First-principles data

formula; symmetry; case; method; remark; result; lab value
AgNiCu2; F-43m, cubic; -; r2SCAN; -; "electronic density of states near the Fermi level (within about 0.2 eV) 0.426 states/eV per atom; ⟨vF⟩ 6.179 10⁵ m/s"; -
As; Cmce; -; LDA; -; electronic density of states near the Fermi level (within about 0.2 eV) 0.104 states/eV per atom; -
lanthanum cobaltate; Imma, orthorhombic; (010) in-plane biaxial strain of -4.5%, no out-of-plane cell relaxation; PBE; -; "electronic density of states near the Fermi level (within about 0.2 eV) 0.350 states/eV per atom; maximum site-projected spin moment 0.007 μB"; -
Ga3Ni2; P-3m1; -; PBE; -; electronic density of states near the Fermi level (within about 0.2 eV) 0.288 states/eV per atom; -
Au2Na; Fd-3m; on the lattice of Au2Pb; PBEsol; -; electronic density of states near the Fermi level (within about 0.2 eV) 0.246 states/eV per atom; -
rock-salt cadmium(II) selenide; -; -; rSCAN; doubtful; electronic density of states near the Fermi level (within about 0.2 eV) 0.066 states/eV per atom; -
AlTi2N MAX phase; -; -; PBE; -; electronic density of states near the Fermi level (within about 0.2 eV) 0.462 states/eV per atom; -
CaF2-type nickel disilicide; -; -; PBEsol; -; "electronic density of states near the Fermi level (within about 0.2 eV) 0.297 states/eV per atom; ⟨vF⟩ 6.581 10⁵ m/s; direction-averaged Drude plasma frequency 5.504 eV; product of resistivity and electron mean free path, averaged over directions 13.00 10⁻¹⁶ Ω m²"; plasma energy 4.6 eV
elemental potassium; Im-3m, cubic; -; optB88-vdW; -; "electronic density of states near the Fermi level (within about 0.2 eV) 0.670 states/eV per atom; ⟨vF⟩ 8.716 10⁵ m/s"; -
niobium(IV) carbide; P-6m2, hexagonal; in the WC lattice; PBEsol; -; "electronic density of states near the Fermi level (within about 0.2 eV) 0.670 states/eV per atom; ⟨vF⟩ 4.374 10⁵ m/s; direction-averaged Drude plasma frequency 6.089 eV; intraband plasma frequency ωp (E ∥ ab) 6.046 eV; ħω_p,c 6.175 eV; product of resistivity and electron mean free path, averaged over directions 6.555 10⁻¹⁶ Ω m²"; -
AlAg; P-6m2, hexagonal; (11-20) surface, 7.3 Å thick film; revPBE+D3(BJ); doubtful; electronic density of states near the Fermi level (within about 0.2 eV) 0.286 states/eV per atom; -
Ga2PAs; R-3m, rhombohedral; in the Al2PAs lattice; vdW-DF; -; "electronic density of states near the Fermi level (within about 0.2 eV) 0.502 states/eV per atom; ⟨vF⟩ 7.855 10⁵ m/s"; -